Calculated properties

[r2SCAN+rVV10] BiGa (Cmcm): hyperbolic bandwidth = 0.00 eV, average interband ε₂ between 800 and 2500 nm = 45
[r2SCAN+rVV10] PbAg₂K₃Cl₉ (P3̄m1): g(E_F) = 0.34 per eV per atom
[DFT-LDA] Heusler InPd₂Zr: average volume per atom = 16.9 Å³/atom
[r2SCAN+rVV10] C₆H₈N₁₀ (P2₁/c): energy above the convex hull = 41 meV/atom, atomization energy per atom = 4.86 eV per atom, ρ_calc = 1.62 g/cc
[r2SCAN+U] MgNiSiO4 (Pnma), at 300 K: v_median of heat carriers along the axis of largest κ = 3.2 km s⁻¹, median τ_ph (heat carriers, highest-κ direction) = 9.2 ps
[HSE] cubic Sc₂O₃, Sc vacancy next to a substitutional Si impurity at the Sc site: metastable transition level ε(0/−) measured from the VBM = 2.04 eV, metastable transition level ε(0/−) measured down from the CBM = 3.65 eV, metastable transition level ε(−/2−) measured from the VBM = 1.47 eV, metastable transition level ε(−/2−) measured down from the CBM = 4.23 eV, metastable transition level ε(3−/4−) measured from the VBM = 5.54 eV, metastable transition level ε(3−/4−) measured down from the CBM = 0.16 eV
[revPBE] InF₃ (R3̄c): average volume per atom = 17.5 Å³/atom; vs experimental value: volume 15.19 Å³/atom (diffraction)
[r2SCAN with HSE06 band edges] Cu₂CaS₂ (P3̄m1), substitutional P impurity at the S site, growth conditions giving the lowest defect formation energy: formation energy at the VBM for charge state 0 = 1.94 eV, formation energy at the VBM for charge state -1 = 2.12 eV
[rVV10] C₅H₅FBrN (P2₁/m), under an applied pressure of 1.5 GPa: electron band mass = 1.78 m₀
[HSE] C₁₆H₁₃ClO₂S (P1̄), H vacancy: transition level ε(+/0) measured from the VBM = 0.33 eV, transition level ε(+/0) measured down from the CBM = 3.14 eV, transition level ε(0/−) measured from the VBM = 2.85 eV, transition level ε(0/−) measured down from the CBM = 0.63 eV
[r2SCAN+SOC] alpha-ZnK₂Br₄, hole carriers: absolute Seebeck coefficient S(T = 300 K) at doping level N = 1e+18 cm⁻³ = 591 μV/K, absolute Seebeck coefficient S(T = 300 K) at doping level N = 1e+19 cm⁻³ = 394 μV/K, absolute Seebeck coefficient S(T = 300 K) at doping level N = 1e+20 cm⁻³ = 208 μV/K, absolute Seebeck coefficient S(T = 300 K) at doping level N = 1e+21 cm⁻³ = 77 μV/K
[r2SCAN+rVV10] ZrSeS/SnS₂ van der Waals heterostructure: binding energy E_b = 12.89 meV/Å^2, interface spacing = 3.321 Å, interfacial dipole step ΔV = 0.045 eV
[r²SCAN] GaLa₂Ge₃ (Fmmm): reflectance (λ = 450 nm) = 47 %, reflectance (λ = 550 nm) = 52 %, reflectance (λ = 633 nm) = 57 %, reflectance (λ = 650 nm) = 59 %
[r²SCAN] Pb₂Pt₂K (C2/m): real dielectric function ε_1(633 nm) = -4.6, imaginary part of the relative permittivity at 633 nm = 16
[PBE0] Sr₄N₂HCl (R3̄m): calculated band-gap energy = 3.64 eV
[HSE06+SOC] TaS₅ (P2₁/m): thermoelectric power of the undoped crystal along its least conducting principal axis at 300 K = 5 μV/K, thermoelectric power of the undoped crystal along its least conducting principal axis at 900 K = -10 μV/K